Computed values

Formula  Space group  Case  Method  Remark  Volume per atom [Å³/atom]  measured
CuMg$_2$Mn$_3$O$_8$  C2/m  -  r2SCAN  -  10.5  -
ScAgO2  P63/mmc  -  revTPSS  -  14.0  -
B20 PtAl  P2$_1$3  -  PET-OMAD-S (machine-learned potential)  -  14.4  -
Ag$_2$AlIO$_6$  R3  -  r2SCAN  -  12.6  -
Cs$_2$Tl$_2$V$_2$O$_7$  P$\bar{3}$m1  -  r2SCAN  -  20.4  -
Fe$_3$Se$_4$  Pmm2  -  PBE  -  24.5  Fe3Se4 (C2/m): volume 17.70 Å³/atom (diffraction)
SrPd$_2$P$_2$  I4/mmm  -  PET-OMAD-S (machine-learned potential)  -  17.2  volume 17.48 Å³/atom (diffraction)
Ti$_2$CGa MAX phase  -  -  PET-MAD-S 1.6 (machine-learned potential)  -  13.6  -
RhCuZn2  Fm-3m  -  r2SCAN  -  12.9  -
LiCrTiO$_4$  Pmc2$_1$  -  r2SCAN+U  -  10.0  -
Li$_3$NiUO$_5$  Cm  -  r2SCAN  -  10.1  -
ordered Mg$_{0.125}$Hg$_{0.25}$Cd$_{0.375}$Zn$_{0.25}$  Amm2  -  r2SCAN  -  20.1  -
ullmannite-type PdSbS  -  -  PET-OMAD-S (machine-learned potential)  -  19.5  -
CdSc$_2$Se$_4$  I$\bar{4}$  -  PET-OMAD-S (machine-learned potential)  -  28.8  -
Ba$_6$CdSn$_3$Nb$_2$O$_{18}$  I4/m  -  r2SCAN  -  14.4  -
Th$_3$GaN  Pm$\bar{3}$m  -  r2SCAN  -  24.1  -
AlB$_2$N$_2$P  P3m1  -  MACE-MPA-0 (machine-learned potential)  -  9.6  -
α-LiAlO$_2$  -  -3% uniaxial strain along [0001]  rigid-ion Morse (force field)  -  7.8  unstrained LiAlO2 (P41212): volume 10.52 Å³/atom (diffraction)
zinc-blende InAs  F-43m  -  r2SCAN  -  28.5  volume 27.79 Å³/atom (diffraction)
K$_4$HF$_3$  Pm$\bar{3}$m  -  PBEsol  -  19.0  -
Tl  P63/mmc  -  vdW-DF-C09  -  29.4  volume 28.57 Å³/atom (297 K, diffraction)
ZrTa$_2$C$_3$  I4/mmm  -  r2SCAN  -  11.7  -
MnBr3  R3  -  r2SCAN+U+rVV10  -  27.4  -
rutile-type RuO$_2$  -  at 3 GPa  GFN1-xTB (tight binding)  -  10.4  RuO2 (P42/mnm) at ambient pressure: volume 10.46 Å³/atom (diffraction)
ordered Hg$_{0.5}$Cd$_{0.5}$PS$_3$  P$\bar{3}$1c  -  r2SCAN+rVV10  -  22.0  -
Hg3Ge  R-3m  -  PBE  -  33.6  -
ThTe  P$\bar{6}$m2  -  r2SCAN+rVV10  -  31.5  ThTe (Pm-3m): volume 28.27 Å³/atom (diffraction)
HfTi4N5  Immm  -  PBEsol  -  9.8  -
AgIr  P4/mmm  -  TPSS  doubtful  15.6  -
Ga$_2$S$_3$  Pmmn  -  r2SCAN+rVV10  -  22.4  Ga2S3 (Cc): volume 21.34 Å³/atom (294 K, diffraction)
ScMoN$_2$  P6$_3$/mmc  -  r2SCAN  -  10.6  -
ScGaAl2N4  P4mm  +1% uniaxial strain along [001]  PBEsol  -  9.4  -